| formula | symmetry | system | method | remark | result | measured |
|---|---|---|---|---|---|---|
| cubic Cs₃AuO | Pm-3m, #221 | - | PBEsol | without LO-TO splitting | highest-frequency Γ mode without LO–TO splitting 99 cm-1 | - |
| orthorhombic Pd₃ZnB | Cmmm, #65 | - | r²SCAN | - | interband imaginary permittivity ε″ at 3 eV 11; interband imaginary permittivity ε″ at 5 eV 6.7 | - |
| cubic LaCu₅ | F-43m, #216 | at the lattice parameters of LaAg₅ | r²SCAN | - | DOS within ~0.2 eV of EF 0.724 states/eV per atom | - |
| P4₁2₁2 silica(100)/Amm2 barium titanate (010) | - | - | r2SCAN+rVV10 | - | shortest film–substrate distance 1.60 Å | - |
| La2FeRhGe4 | Amm2 | - | r²SCAN | doubtful: the average over energy may be far from the value at the Fermi level itself, and can even change the other way | DOS within ~0.2 eV of EF 0.408 states/eV per atom | - |
| ZrSn2Se6 | P-31m | sheet, 2 layers | HSE06+D3 | - | theoretical minimum direct band gap 1.243 eV | - |
| monoclinic Cs₂KPuCl₆ | P2₁/c, #14 | - | HSE06 | - | theoretical smallest direct gap 3.77 eV | - |
| rhombohedral ScInSeTe₂ | R-3m, #166 | R-3m-type order, 33% pairs of dissimilar atoms | rev-vdW-DF2 | - | relative energy taking the R-3m atomic ordering with 0% unlike-species pairs as zero 23.18 meV/atom | - |
| Sc2RhGa2 | C2/m | - | r²SCAN | - | 11 component of the elastic stiffness tensor in Voigt notation 139 GPa; 12 component of the elastic stiffness tensor in Voigt notation 88.1 GPa; 13 component of the elastic stiffness tensor in Voigt notation 81.4 GPa; 22 component of the elastic stiffness tensor in Voigt notation 116 GPa; 23 component of the elastic stiffness tensor in Voigt notation 104 GPa; 33 component of the elastic stiffness tensor in Voigt notation 124 GPa | - |
| rhombohedral MgTiN₂ | R-3m, #166 | P = 1.5 GPa | r²SCAN | - | theoretical minimum direct band gap 1.751 eV | - |
| triclinic C₁₆H₂₃NO₈ | P1, #1 | - | r2SCAN+rVV10 | - | average volume per atom 8 Å3/atom | volume 9.02 Å³/atom (100 K, diffraction) |
| orthorhombic NbPtB | Cmcm, #63 | (010) facet, terminated by Pt over Nb | r²SCAN | - | surface energy per unit area 2.4 J/m^2 | - |
| monoclinic AgPtTe₄ | C2/m, #12 | - | r2SCAN+rVV10 | - | interband imaginary permittivity ε″ at 3 eV 7.5; interband imaginary permittivity ε″ at 5 eV 5.1 | - |
| monoclinic Ga₂VI₈ | C2/m, #12 | - | HSE06 | - | theoretical E_gap 2.5 eV | - |
| tetragonal MgY₂Au | P4/mmm, #123 | (110) facet, 7.8 Å thick layer | mBEEF | - | work function φ 3.7 eV | - |
| orthorhombic Cs₅TcO₄F₂ | Amm2, #38 | - | r2SCAN+rVV10 | - | convex hull distance ΔE_hull 41 meV/atom; cohesive energy 4.10 eV/atom; volumetric mass density 4.73 g cm⁻³ | - |
| monoclinic Sr₃Ag₄Al₂ | C2/m, #12 | - | r²SCAN | - | heat of formation -0.3 eV/atom | - |
| tetragonal In₄GaBr₅ | I4/m, #87 | - | r2SCAN+rVV10 | - | closest Ga–Br contact distance 3.03 Å; closest In–Br contact distance 3.07 Å | - |
| triclinic C₂₀H₁₂FeN₈Pd | P-1, #2 | (001) facet, terminated by 2 H over N, from the bulk band edges | r2SCAN+rVV10 | - | conduction band minimum below the vacuum level 3.3 eV | - |
| trigonal K₆TlBr₈ | P-31m, #162 | - | r2SCAN+rVV10 shifted to the HSE06 gap | - | n(E ⊥ c) at 589 nm 1.24; refractive index along the c axis at 589 nm 1.34 | - |
| baddeleyite (ZrO₂) | - | Y-vacancy pair (YZr–VO) | HSE06 | at or just beyond a band edge in HSE06 | transition level ε(-2/-1) measured from the VBM 5.25 eV; transition level ε(-2/-1) measured down from the CBM -0.04 eV | - |
| luzonite Ga3AlAs4 | P-43m | - | r²SCAN | - | temperature derivative of the valence band maximum energy at 300 K without thermal expansion 0.15 meV/K; VBM ZPR (fixed lattice) 25 meV; phonon-induced shift of the valence band top at T = 300 K in a fixed cell 55 meV | - |
| hexagonal Au₅Zn₃In | P6₃/mcm, #193 | - | r²SCAN | - | ρλ along the worst axis 14.0 ×10⁻¹⁶ Ω m² | - |
| Ba2La3Cr3Ti2O15 | Cmmm | - | HSE06 | - | theoretical E_gap 2.9 eV | - |